First-principles data

formula	space group	system	theory	remark	result	measured
elemental sulfur	P3$_{2}$21	under uniaxial strain of +0.75% in the [0001] direction	DFT (LDA)	doubtful: it relaxed to a cell whose proportions differ from the given one's by over 8%; without LO-TO splitting	highest zone-center phonon 491 cm-1	unstrained S (orthorhombic S8, Fddd): highest zone-centre phonon 470 cm⁻¹ (powder, Raman)
Ca$_{6}$Sb$_{3}$P	P2$_{1}$/c	-	hybrid DFT (HSE06)	-	calculated band gap 1.51 eV	-
BeZn$_{3}$S$_{2}$Te$_{2}$	Amm2	-	PET-OMat-S+D3(BJ) (machine-learned potential)	-	elastic Debye temperature 295.7 K	-
Mn$_{23}$C$_{6}$	Fm$\bar{3}$m	oxygen on the carbon site, 1 out of 6	DFT-PBEsol	doubtful	lattice constant a 10.27 Å; mean distance from the doped site to its 8 nearest neighbours 2.105 Å; change in volume per atom 0.907 %	-
MgCu5	C2/m	-	DFT (r2SCAN)	-	interband ε2 (3 eV) 7.0; interband ε2 (5 eV) 5.9	-
PaMnSi2	Pnma	(210) surface	r²SCAN+rVV10	-	surface energy 1.77 J/m2	-
amorphous Si$_{0.929}$N$_{0.071}$:H (16 at.% H, 2.285 g/cm3)	-	-	r²SCAN+rVV10	a learned potential made the glass; this method failed its lab check; its conductivities tend to be low	Allen-Feldman thermal conductivity (100 K) 0.394 W/(m K); Allen-Feldman thermal conductivity (150 K) 0.516 W/(m K); Allen-Feldman thermal conductivity (200 K) 0.588 W/(m K); Allen-Feldman thermal conductivity (250 K) 0.632 W/(m K); Allen-Feldman thermal conductivity (400 K) 0.690 W/(m K); Allen-Feldman thermal conductivity (500 K) 0.706 W/(m K)	-
Sr$_{2}$Cu$_{2}$GaGe$_{3}$	Amm2	-	DFT-PBEsol	-	formation energy -0.44 eV/atom	-
Zn$_{3}$CdTe$_{4}$	P$\bar{4}$3m	-	PET-OMat-S+D3(BJ) (machine-learned potential)	-	volume 29.7 Å³/atom	-
Ni$_{5}$Fe$_{6}$SiO$_{16}$	P2/m	-	DFT (r2SCAN)	-	shear modulus 76 GPa; Young's modulus 203 GPa	-
TiCo$_{2}$Si	Fm$\bar{3}$m	-	r²SCAN-L	-	magnetic moment 0.50 μB/atom	saturation moment per atom 0.49 μB (L2_1 Heusler, 5 K, SQUID magnetometry)
Fe$_{6}$Ga$_{2}$Al	C2/m	-	DFT (r2SCAN)	-	shear modulus 65 GPa; Young's modulus 170 GPa	-
ScTa$_{6}$Sn$_{6}$	P6/mmm	-	DFT (r2SCAN)	-	formation energy -0.18 eV/atom	-
beta-calcium tetrahydroborate	P4$_{2}$/m	-	DFT (r2SCAN)	-	electronic permittivity 2.78; ionic permittivity 6.02; refractive index 1.67; birefringence 0.032; reflectance below the gap 0.062; electronic polarisability 8.68 Å³ per formula unit	-
ZrNBr	R-3m	O on N's site, in the growth that favours it most	r²SCAN+rVV10 with HSE06 band edges	further charges may be stable	formation energy with Fermi level at valence band top (charge +1) -2.35 eV	-
Pt$_{2}$Fe$_{5}$Pd	Imm2	-	PBEsol+DMFT	-	largest lasting moment of a d shell in the paramagnet 2.390 μB; largest instantaneous moment of a d shell 2.697 μB	-
dibarium titanate	I4/mmm	-	r²SCAN shifted to the HSE06 gap	-	refractive index at 589 nm (across c) 2.16; refractive index at 589 nm (along c) 2.21	Ba2TiO4 (P21/c): refractive index 1.891 (at 589 nm, least principal value), refractive index 1.954 (at 589 nm, greatest principal value)
Pr$_{2}$NCl$_{3}$	Ibam	-	DFT (r2SCAN)	-	field gradient Vzz (N) -0.75 ×10²¹ V/m²; field gradient's asymmetry (N) 0.09; quadrupole coupling size (N) 0.369 MHz; highest NQR line (N) 0.285 MHz	-
ThVO$_{4}$ (150) surface	Cmc2$_{1}$	-	DFT (r2SCAN)	-	surface energy 1.07 J/m2	-
ZrRu2 on CdZnTe2(001)	-	-	DFT (r2SCAN)	-	interface energy 0.52 J/m²	-
TiTaMo$_{2}$	Fm$\bar{3}$m	-	DFT (r2SCAN)	-	mean Bader charge (Ti) 1.19 e; mean Bader charge (Ta) 0.32 e; mean Bader charge (Mo) -0.76 e	-
rutile magnesium difluoride	-	TiO2 (rutile) type input geometry	DFT-PBEsol	-	lowest optical phonon at the zone centre (negative if imaginary) 83.31 cm⁻¹; mean lattice thermal conductivity at 300 K 20.15 W/(m K); lattice thermal conductivity across the c axis at 300 K 16.75 W/(m K); lattice thermal conductivity along the c axis at 300 K 26.96 W/(m K); mean lattice thermal conductivity at 300 K with a single isotope of each element 20.44 W/(m K)	thermal conductivity 15 W/(m K) (293 K), thermal conductivity 21 W/(m K) (single crystal, in the basal plane), thermal conductivity 30 W/(m K) (single crystal, along c)
Sc$_{2}$Au$_{6}$In	C2/m	-	DFT (r2SCAN)	-	nearest neighbours (Au–Au) 2.85 Å; nearest neighbours (Au–In) 2.86 Å; nearest neighbours (Sc–Au) 2.87 Å	-
VRh$_{2}$Ir	Amm2	-	DFT (r2SCAN)	-	states at Fermi level with spin-orbit coupling 0.49 per eV per atom; cohesive energy with spin-orbit coupling 5.86 eV/atom	-